Within r2SCAN+rVV10, C12H5Cl5 [P-1] is found to have a per-atom electron population of the occupied C(2p) states of 3.0, a per-atom electron population of the occupied H(1s) states of 0.7, a mean energy of the filled hydrogen 1s states measured from the valence band edge of -5.64 eV, a per-atom electron population of the occupied Cl(3p) states of 5.1 and a mean energy of the filled chlorine 3p states measured from the valence band edge of -3.11 eV.

Within PET-OMat-S (machine-learned potential), KRb2ScCl6 [R-3] is found to have an atomic volume of 33 Å3/atom.

Within MACE-MPA-0 (machine-learned potential), RbCuMnTe2 [I-4m2] is found to have an elastic modulus C44 of 10.87 GPa, an isotropic Poisson ratio (VRH) of 0.277, a longitudinal sound speed in the polycrystalline material of 2.731 km/s, a S-wave velocity of the polycrystalline material of 1.517 km/s and a θ_D from the mean sound velocity of 162.2 K.

BaSn3Te4 [Cmmm] was studied in r2SCAN + SOC, where its valence-band spin splitting equals 0.00 meV, its valence-band spin-splitting strength α_v equals 0.00 eV Å, its conduction-band split-off energy equals 0.42 eV, its spin-orbit-induced spin splitting in the conduction band equals 0.00 meV and its spin-splitting parameter α of the conduction band equals 0.00 eV Å.

C12H21ClO3Sn2 [P-1] was studied in r2SCAN+rVV10, where its electron density-of-states effective mass equals 0.70 mₑ, its effective density of states in the conduction band at 300 K equals 1.5e+19 per cm³, its ΔE to next CB equals 0.45 eV, its m_h* equals 37 mₑ, its hole DOS effective mass equals 11 mₑ and its N_v at 300 K equals 9e+20 per cm³.

Na6BeO4 [P6_3mc] was studied in r2SCAN meta-GGA, where its CBM effective mass equals 0.51 mₑ.

Within r2SCAN with HSE06 band edges, Mn_Mg in MgBeSe2 [I-42d] (in the growth that favours it most) is found to have a ΔE_f(q = -1) with the Fermi energy at the VBM of 3.88 eV.

FeOTe [Pmma] was studied in r2SCAN+rVV10, where its EFG tensor eigenvalue V_zz for Fe equals 1.56 ×10²¹ V/m², its asymmetry parameter η of the Fe EFG tensor equals 0.57, its EFG tensor eigenvalue V_zz for O equals -4.79 ×10²¹ V/m², its asymmetry parameter η of the O EFG tensor equals 0.02, its modulus of the oxygen nuclear quadrupole coupling e²Qq/h equals 2.97 MHz and its highest NQR transition frequency for O equals 0.889 MHz.

Within MACE-MPA-0 (machine-learned potential), K3BAsP [Cc] is found to have a heat of formation of -0.4 eV atom⁻¹.

Within r2SCAN meta-GGA, TlCuFeSe2 [I-4m2] is found to have an electron density-of-states effective mass of 2.6 mₑ, an effective density of states in the conduction band at 300 K of 1.1e+20 per cm³, a ΔE to next CB (same spin) of 0.28 eV, a m_h* of 1.7 mₑ, a hole DOS effective mass of 1.8 mₑ and a N_v at 300 K of 6.1e+19 per cm³.

V_As in RuAsTe [P2_1/c] (in the growth that favours it most) was studied in r2SCAN with HSE06 band edges (remark: further charges may be stable), where its E_form (E_F at midgap) equals 2.78 eV.

Within r2SCAN+rVV10, RuSb2(010) [Pnnm] deposited on InGaZnO4(11-20) [R3m] is found to have a work of separation of 0.773 J m-2, a shortest nearest-neighbor distance across the interface of 1.98 Å and an interfacial dipole energy of 0.549 eV.

Y2Co2Zn3 [C2/m] was studied in r2SCAN meta-GGA, where its per-atom electron population of the occupied Y(4d) states equals 2.5, its Y 4d-band center vs. E_F (occupied states) equals -1.99 eV, its per-atom electron population of the occupied Co(3d) states equals 7.9, its Co 3d-band center vs. E_F (occupied states) equals -1.92 eV, its per-atom electron population of the occupied Zn(3d) states equals 10 and its Zn 3d-band center vs. E_F (occupied states) equals -7.33 eV.

the Hf2Si/AlAs(001) interface was studied in r2SCAN with HSE06 band edges (remark: this method failed its lab check), where its n-type Schottky barrier equals 0.74 eV and its p-type Schottky barrier equals 1.26 eV.

Within mBJ, Li6S2Se [I4/mmm] (+1.5% biaxial strain in the (001) plane) is found to have a theoretical energy band gap of 4.5 eV.

Within HSE06 hybrid DFT, C13H24ClNO [P-1] is found to have a theoretical direct band gap of 5.20 eV and a theoretical energy gap including spin-orbit interaction of 5.19 eV.

Neutral N_i in ZrWN [P4/nmm] (24-atom cell) was studied in r2SCAN+D3(BJ)-ATM, where its mean density of states in a window of roughly ±0.4 eV centred on E_F equals 0.656 states/eV per atom.

La6MgGe2Se14 [P3] was studied in r2SCAN+rVV10, where its average volume of lanthanum atoms by Bader partitioning equals 21.6 Å^3, its average volume of magnesium atoms by Bader partitioning equals 6.1 Å^3, its average volume of germanium atoms by Bader partitioning equals 14.5 Å^3 and its average volume of selenium atoms by Bader partitioning equals 31.8 Å^3.

La12Co5Al [C2/m] was studied in r2SCAN meta-GGA, where its d_NN(La–Co) equals 2.42 Å and its d_NN(La–Al) equals 3.51 Å.

Rb3Y2PuTe6 [C2/m] was studied in r2SCAN+rVV10, where its splitting between the top valence band and the next same-spin band equals 0.02 eV.

1L-WSSe (Se side down) in contact with Ag(110) was studied in r2SCAN+rVV10 with HSE06 band edges (remark: this method failed a lab check: a barrier's change between two contacts, against spectra), where its n-type Schottky barrier equals 0.612 eV and its p-type Schottky barrier equals 1.318 eV.

VNiB [Cmcm] was studied in r2SCAN meta-GGA, where its modulus of the nickel nuclear quadrupole coupling e²Qq/h equals 5.26 MHz, its highest NQR transition frequency for Ni equals 2.63 MHz, its EFG tensor eigenvalue V_zz for B equals 0.08 ×10²¹ V/m², its asymmetry parameter η of the B EFG tensor equals 0.52, its modulus of the boron nuclear quadrupole coupling e²Qq/h equals 0.081 MHz and its highest NQR transition frequency for B equals 0.042 MHz.

Within r2SCAN+rVV10, C22H26Br2N2O2 [P-1] is found to have a VB1–VB2 splitting of 0.19 eV.

Y4PdPt3 [Pm] was studied in r2SCAN meta-GGA, where its per-atom electron population of the occupied Y(4d) states equals 2.0, its Y 4d-band center vs. E_F (occupied states) equals -2.62 eV, its per-atom electron population of the occupied Pd(4d) states equals 9.3, its Pd 4d-band center vs. E_F (occupied states) equals -3.33 eV, its per-atom electron population of the occupied Pt(5d) states equals 9.0 and its Pt 5d-band center vs. E_F (occupied states) equals -3.46 eV.

skutterudite ThPt4Ge12 was studied in r2SCAN meta-GGA, where its thorium 6d density of states at the Fermi energy per eV per thorium atom equals 0.30, its thorium 5f density of states at the Fermi energy per eV per thorium atom equals 0.41, its platinum 5d density of states at the Fermi energy per eV per platinum atom equals 0.12, its germanium 4s density of states at the Fermi energy per eV per germanium atom equals 0.029 and its germanium 4p density of states at the Fermi energy per eV per germanium atom equals 0.43.

Within vdW-DF3-opt2, HgCr2S4 [Fd-3m] is found to have a magnetic moment per atom of 0.9 Bohr magnetons per atom. As measured, it has a saturation moment per atom of 0.8571 μB (2 K, SQUID magnetometry).

CuNiGaF6 [P-31c] was studied in r2SCAN+U, where its ΔE_hull equals 117 meV per atom and its crystallographic density D_x equals 4.78 g/cc.

SrPdIrO6 [P-31c] was studied in r2SCAN meta-GGA, where its heat of formation equals -1.3 eV atom⁻¹.

Y3Cu8Zn [R3m] was studied in r2SCAN meta-GGA, where its per-atom electron population of the occupied Y(4d) states equals 2.5, its Y 4d-band center vs. E_F (occupied states) equals -2.45 eV, its per-atom electron population of the occupied Cu(3d) states equals 9.7, its Cu 3d-band center vs. E_F (occupied states) equals -3.24 eV, its per-atom electron population of the occupied Zn(3d) states equals 10 and its Zn 3d-band center vs. E_F (occupied states) equals -7.40 eV.

Within r2SCAN meta-GGA, Nb5Si3 [I4/mcm] (+1.5% uniaxial strain along [100]) is found to have an atomic volume of 16 Å3/atom. Experimentally, unstrained Nb5Si3 (I4/mcm) has a volume of 15.91 Å³/atom (diffraction).

Within HSE06 + SOC, electron carriers in GaC4N2H4Cl3 [C2/c] is found to have a (S²σ/τ)_max at T = 300 K of 6.7 ×10¹⁰ W/(m K² s), a (S²σ/τ)_max at T = 600 K of 7.7 ×10¹⁰ W/(m K² s) and a (S²σ/τ)_max at T = 900 K of 6.9 ×10¹⁰ W/(m K² s).

Within r2SCAN meta-GGA, Ag2CdSiTeS3 [Cm] (remark: signs depend on the cell's orientation) is found to have a Pockels tensor component r51 of -3.22 pm/V, a Pockels tensor component r13 of -2.98 pm/V, a Pockels tensor component r42 of 1.40 pm/V, a Pockels tensor component r53 of -1.11 pm/V, a Pockels tensor component r11 of -0.90 pm/V and a Pockels tensor component r31 of -0.85 pm/V.